LiGaH4 (I41/amd) by r²SCAN+rVV10 -> volume per atom 10.2 Å³/atom
SnSb4 (R-3m) by r²SCAN+rVV10 -> density 6.98 g/cm^3, cohesive energy Ec 2.90 eV/atom, DOS at EF 0.476 per eV per atom
Mg2PtO4 (Cmmm) by r2SCAN -> volume per atom 11.1 Å³/atom
BaLaCd2Ge2 (barium lanthanum cadmium germanide) (No. 164) by r2SCAN -> current spin polarization (I_maj − I_min)/(I_maj + I_min) 12 %
lithium tetrachloroaluminate (No. 82) by r2SCAN -> magnetization M 0.00 μB per atom
LiBGeO4 (No. 82) by PBEsol (remark: without LO-TO splitting) -> highest-frequency Γ mode without LO–TO splitting 924 1/cm
IrTeI (No. 14) by r²SCAN+rVV10 -> density 9.04 g/cm^3, energy relative to competing phases 129 meV atom⁻¹, cohesive energy Ec 3.98 eV/atom
CsCl-type RuSc, under biaxial strain of +1% in the (001) plane by PBE -> computed VBM–CBM gap 0.00 eV
B2 YIr (Pm-3m) by PBEsol -> cell length a 3.384 angstrom, density 12.05 g/cm^3, mean NN distance 2.930 angstrom, average bond length from Ir to its 8 closest atoms 2.930 angstrom [experimental value: a = 3.4 Å]
indium monotelluride (No. 129) by r²SCAN+rVV10 -> formation energy per atom -0.29 eV/atom [experimental value: InTe (I4/mcm): formation enthalpy = -71.2 kJ/mol (298.15 K, direct synthesis in a calorimetric bomb)]
CaZn2F6 (P63/mcm) by r2SCAN -> computed lowest direct bandgap 5.54 eV
Zn2Ge2SbP3 (C2) by HSE06 -> computed VBM–CBM gap 1.42 eV
LiLaSnSi (Cmcm) by PBEsol -> intrinsic resistivity at 300 K 25.0 μΩ cm
ScSb3Se2Te4 (No. 6), atomically thin sheet, 1 ML by r²SCAN+rVV10 (remark: doubtful) -> surface ionization energy 5.44 eV
2H-tin disulfide, atomically thin sheet, 2-layer by PBE+D3(BJ) -> energy of cleavage 0.33 J/m2
barium bromate (No. 8) by at 0 K, r²SCAN+rVV10 -> largest component of the clamped Pockels tensor 10.48 pm/V, largest n³r at constant strain 49.4 pm/V, n³r^S/ε in the optimum orientation (ε ∥ applied field) 9.81 pm/V
ThSi2-type barium digermanide, pH: 7 by a Pourbaix diagram (r²SCAN, with tabulated energies of ions and oxides) -> Pourbaix decomposition energy at pH 7 and 1.23 V 5.66 eV/atom, atomic fraction lost to dissolution or gas evolution at pH 7 and 1.23 V (excluding O and H) 100 %, volume of oxygen-bearing solid decomposition products relative to the original volume at 1.23 V and pH 7 0.0
HfMoB2 (hafnium molybdenum boride) (No. 38) by PBEsol -> e-ph-limited resistivity at room temperature, minimised over current direction 12.08 μΩ cm, ratio of the largest to the smallest principal resistivity 1.76, electron-phonon resistivity at 77 K in the Ziman approximation 1.39 μΩ cm, phonon-limited temperature coefficient of resistivity α (300 K) 0.447 % per K, Drude relaxation time at room temperature 39.6 fs, plasma frequency (PBEsol) 2.78 eV
CaCl2-type calcium bromide (No. 58) by PBE -> volume per atom 34.1 Å³/atom [experimental value: volume = 32.74 Å³/atom (diffraction)]
ZrCuSi2 (zirconium copper silicide) (No. 44), spin-unpolarized by r2SCAN -> density 5.54 g/cm^3, cohesive energy Ec 5.21 eV/atom, DOS at EF 0.334 per eV per atom
Co2NiSi6 (cobalt nickel silicide) (No. 164), (10-10) surface plane, film 9.7 angstroms in thickness by LDA -> mean NN distance 2.264 angstrom, distance between the top and bottom atomic planes of the slab 8.552 angstrom, shortest nearest-neighbor distance 2.235 angstrom
GaAl2P2As (I-4m2) by SCAN (remark: doubtful) -> CBM effective mass 0.34 mₑ
CsAu3Se2 (cesium gold selenide) (No. 164) by PBEsol -> computed VBM–CBM gap 1.47 eV
BiSbBr6 (No. 5), atomically thin sheet, 1 ML by HSE06+D3(BJ) -> computed smallest valence-to-conduction band gap at the same k-point 3.394 eV